Crystal  Symmetry  Case  experimental value  Method  Result
rhombohedral aluminium carbide  -  4 GPa  -  DFT-HSE06  calculated smallest direct gap 2.938 eV
hexagonal RbTaSe3  P63mc, hexagonal  -  -  HSEsol  energy of formation -1.07 eV/atom
tetragonal LuPt2Ga2  I4/mmm, tetragonal  pH: 7  -  a Pourbaix diagram (r2SCAN, with tabulated energies of ions and oxides)  driving force to decompose in water at pH 7 and 1.23 V 3.48 eV per atom; share of its atoms other than O and H that dissolve or leave as gas at pH 7 and 1.23 V 0.0 %; volume of the solids with oxygen that it turns into at pH 7 and 1.23 V, over its own 1.7
rhombohedral yttrium oxide fluoride  -  -  band gap = 7.2 eV (powder)  DFT-PBEsol  calculated band gap 4.98 eV
hexagonal YbPdTl  P-62m, hexagonal  -  -  linear response in PBEsol  electron-phonon coupling λ 0.26
HfNbS4  P-3m1  -  -  rev-vdW-DF2  density of states within about 0.4 eV of the Fermi level 0.339 states/eV per atom
monoclinic Al2BP3O12  C2, monoclinic  -  -  DFT-r2SCAN  calculated least direct gap 6.65 eV
rhombohedral AsP3  R3, rhombohedral  -  -  DFT-r2SCAN  calculated band gap 1.30 eV